{"formula": "NdTe (Fm-3m, Z = 4, diffraction)", "source": "measured", "unit cell volume": "247.9 Å³, or 30.99 Å³ per atom"}
{"formula": "C9H8ClN2OS (P-1, 44 atoms per cell, 300 K, diffraction)", "source": "measured", "unit cell volume": "487.1 Å³, or 11.07 Å³ per atom"}
{"formula": "Nb2AuC (P63/mmc, Z = 2, powder, X-ray diffraction)", "source": "measured", "unit cell volume": "122.8 Å³, or 15.35 Å³ per atom"}
{"formula": "LiTl3Mo2O8 (P63mc, Z = 2, 298 K, diffraction)", "source": "measured", "unit cell volume": "493.8 Å³, or 17.64 Å³ per atom"}
{"formula": "PbTiO3 (macedonite, P4mm, Z = 1)", "source": "measured", "unit cell volume": "63.09 Å³, or 12.62 Å³ per atom"}
{"formula": "Ba3Nb2ZnO9 (P-3m1, 15 atoms per cell, powder X-ray diffraction)", "source": "measured", "unit cell volume": "206 Å³, or 13.74 Å³ per atom"}
{"formula": "PtPb (anti-NiAs type, P63/mmc, 4 atoms per cell, 298 K)", "source": "measured", "unit cell volume": "85.84 Å³, or 21.46 Å³ per atom"}
{"formula": "KCuF3 (I4/mcm, Z = 4)", "source": "measured", "unit cell volume": "269.2 Å³, or 13.46 Å³ per atom"}